{"formula": "Ca3In2Cl8", "sg": "C2/m", "xc": "r²SCAN+rVV10", "cell volume per atom [Å3/atom]": 31}
{"formula": "SrMn2As2", "sg": "P-3m1", "xc": "revPBE", "cell volume per atom [Å3/atom]": 23}
{"formula": "Ti3CuIn", "sg": "C2/m", "xc": "r²SCAN", "cell volume per atom [Å3/atom]": 17}
{"formula": "Ca2ZnSi3", "sg": "Fmmm", "xc": "r²SCAN", "cell volume per atom [Å3/atom]": 21}
{"formula": "Na2Mg3Pb2", "sg": "P21/m", "xc": "r²SCAN", "cell volume per atom [Å3/atom]": 26}
{"formula": "SnGe7", "sg": "I-42m", "xc": "PET-OMat-S (machine-learned potential)", "cell volume per atom [Å3/atom]": 25}
{"formula": "ZrNb7In20", "sg": "Cmcm", "xc": "r²SCAN", "cell volume per atom [Å3/atom]": 22}
{"formula": "Mg2Ag5Ga", "sg": "Pbam", "xc": "r²SCAN", "cell volume per atom [Å3/atom]": 17}
{"formula": "V2MoCr", "sg": "F-43m", "case": "-1.5% equibiaxial strain in (001)", "xc": "PET-OMat-S (machine-learned potential)", "cell volume per atom [Å3/atom]": 13}
{"formula": "TiPoO4", "sg": "Cmc2_1", "xc": "HSEsol", "cell volume per atom [Å3/atom]": 12}
{"formula": "delafossite ScCuO2", "sg": "R-3m", "expt.": "volume 12.75 Å³/atom (diffraction)", "xc": "r²SCAN", "cell volume per atom [Å3/atom]": 13}
{"formula": "AlPt", "sg": "P4/mmm", "xc": "r²SCAN-L", "cell volume per atom [Å3/atom]": 15}
{"formula": "IrTe2", "sg": "Pnma", "expt.": "IrTe2 (C2): volume 23.77 Å³/atom (100 K, diffraction)", "xc": "vdW-DF-cx", "cell volume per atom [Å3/atom]": 24}
{"formula": "Al4BNPAs3", "sg": "Cm", "xc": "HSE06", "cell volume per atom [Å3/atom]": 18}
{"formula": "HfTiIr2Sb2", "sg": "Pm", "xc": "r²SCAN", "cell volume per atom [Å3/atom]": 20}
{"formula": "SrLa4Se5", "sg": "C2/m", "xc": "r²SCAN+rVV10", "cell volume per atom [Å3/atom]": 28}
{"formula": "Sr3Fe2O4Br2", "sg": "I4/mmm", "xc": "r²SCAN+rVV10", "cell volume per atom [Å3/atom]": 17}
{"formula": "Rb2Cu2VTe4", "sg": "C222", "xc": "r²SCAN+rVV10", "cell volume per atom [Å3/atom]": 30}
{"formula": "CoPdZn2", "sg": "P4/mmm", "xc": "r²SCAN", "cell volume per atom [Å3/atom]": 13}
{"formula": "Ca5Sb2Te2", "sg": "Cmce", "xc": "r²SCANh", "cell volume per atom [Å3/atom]": 32}
{"formula": "Cs3SbCl2F6", "sg": "C2/m", "xc": "r²SCAN", "cell volume per atom [Å3/atom]": 30}
{"formula": "ScFeC2", "sg": "Amm2", "xc": "HSE06", "remark": "doubtful", "cell volume per atom [Å3/atom]": 11}
{"formula": "Ba7Fe(BO3)6", "sg": "P-1", "xc": "r²SCAN", "cell volume per atom [Å3/atom]": 15}
{"formula": "HgCr2O4", "sg": "I4_1/amd", "expt.": "HgCr2O4 (Fd-3m): volume 11.53 Å³/atom (293 K, diffraction)", "xc": "r²SCAN", "cell volume per atom [Å3/atom]": 12}
{"formula": "MnPtAsO6", "sg": "C2/c", "xc": "r²SCAN+U", "cell volume per atom [Å3/atom]": 10}
{"formula": "rock salt ScSe", "sg": "Fm-3m", "expt.": "volume 20.09 Å³/atom (diffraction)", "xc": "HSE12s", "cell volume per atom [Å3/atom]": 20}
{"formula": "Sc4Te5Se", "sg": "C2/m", "xc": "r²SCAN+rVV10", "cell volume per atom [Å3/atom]": 28}
{"formula": "MgZrIrCu", "sg": "F-43m", "xc": "r²SCAN", "cell volume per atom [Å3/atom]": 16}
{"formula": "Co2PtNi", "sg": "Pmmm", "xc": "SOGGA", "cell volume per atom [Å3/atom]": 12}
{"formula": "Ti2Pt3S4Se6", "sg": "P3m1", "case": "at 4 GPa", "xc": "rev-vdW-DF2", "cell volume per atom [Å3/atom]": 19}
{"formula": "Rb2NbCl4F2", "sg": "C2/m", "xc": "r²SCAN+rVV10", "cell volume per atom [Å3/atom]": 25}
{"formula": "Nb4W5", "sg": "I4/mmm", "xc": "r²SCAN", "cell volume per atom [Å3/atom]": 17}